First-principles data

Crystal & Space group & Case & measured & Method & Calculated band gap [eV] \\
\hline
CdAl4O7 & C2/c & - & - & DFT-HSE06 & 4.92 \\
S$_{3}$SnTl$_{2}$ & C2/m & geometry from r2SCAN plus rVV10 nonlocal correlation & band gap 1.44 eV (indirect) & G0W0 from PBE & 1.67 \\
Al$_{13}$Au$_{9}$Sr$_{4}$ & P$\bar{6}$m2 & - & - & DFT-r2SCAN & 0.00 \\
As$_{2}$Te$_{3}$ & P2$_{1}$/c & - & band gap 1.0 eV & DFT-HSE06 & 1.19 \\
CoNpRbS$_{3}$ & P2$_{1}$/m & - & - & DFT-HSE06 & 0.83 \\
B4N3P & Cm & -1.5% biaxial strain in the (001) plane, other dimensions held & - & GLLB-SC & 1.13 \\
ordered LaCN$_{2}$I$_{0.5}$Br$_{0.5}$ & Pm & - & - & DFT-r2SCAN & 3.06 \\
vacancy-ordered double perovskite Cl$_{6}$Rb$_{2}$Sn & Fm$\bar{3}$m & - & optical gap 4.42 eV (powder, diffuse reflectance) & DFT-HSE06 & 3.92 \\
parawollastonite (CaO$_{3}$Si) & P2$_{1}$/c & - & - & DFT-r2SCAN & 5.61 \\
In$_{2}$LaMgZn & I$\bar{4}$m2 & - & - & DFT-HSE06 & 0.00 \\
BaCr$_{2}$La$_{2}$O$_{7}$ & I4/mmm & - & - & DFT-HSE06 & 3.71 \\
Ag2In5 & C2/m & - & - & OFR2 & 0.00 \\